Computed values

| crystal | symmetry | case | expt. | functional | remark | result |
|---|---|---|---|---|---|---|
| monoclinic Fe₃Zn | P2/m, monoclinic | - | - | r2SCAN + SOC | - | hardness parameter κ 0.18; spin part of the magnetisation 1.85 T |
| trigonal Co₂Al₃ | P3̄m1, trigonal | double counting: fixed, bands: pbesol, kelvin: 600 | - | PBEsol+DMFT at 600 K with a fixed double counting, paramagnetic | - | paramagnetic DMFT band gap 0.0 eV; DFT+DMFT mass enhancement factor 1.34; linear specific-heat coefficient γ (DMFT, per f.u.) 13.9 mJ/(mol K²); max. long-lived local moment mz (DMFT, PM phase) 0.18 Bohr magnetons; max. local √⟨m_z²⟩ (DMFT) 1.34 Bohr magnetons |
| monoclinic U₂ZrS₆ | C2/m, monoclinic | - | - | r2SCAN+rVV10 | - | ΔE_hull 87 meV atom⁻¹; cohesive energy of the solid 5.76 eV per atom; mass density 5.43 g/cc |
| monoclinic CsLiSnSe₂ | C2/m, monoclinic | - | - | HSE06 hybrid DFT | - | theoretical Eg^dir 1.88 eV; theoretical SOC-corrected band gap 1.83 eV; theoretical minimum vertical band gap in the presence of SOC 1.83 eV |
| VCo2Pt | P4/mmm | - | - | PBEsol+DMFT | - | largest paramagnetic-state d-shell local moment at long times 0.348 Bohr magnetons; max. d-shell μ_inst 1.897 Bohr magnetons |
| cubic BAs | F4̄3m, cubic | - | volume = 13.63 Å³/atom (diffraction) | MACE-MPA-0+D3(BJ) (machine-learned potential) | - | mean atomic volume 14 Å3/atom |
| rhombohedral LuInSe₂ | R3m, rhombohedral | - | - | HISS | without LO-TO splitting | highest phonon wavenumber at q = 0 (without LO–TO splitting) 171 1/cm |
| hexagonal Ba₂Ag₃Sn₆ | P6̄2m, hexagonal | - | - | r2SCAN meta-GGA | - | Ba-site Vzz -0.67 ×10²¹ V/m²; asymmetry parameter of the electric field gradient at Ba 0.00; magnitude of CQ(Ba) 3.80 MHz; maximum barium nuclear quadrupole resonance (NQR) frequency 1.90 MHz; Ag-site Vzz 2.79 ×10²¹ V/m²; asymmetry parameter of the electric field gradient at Ag 0.89 |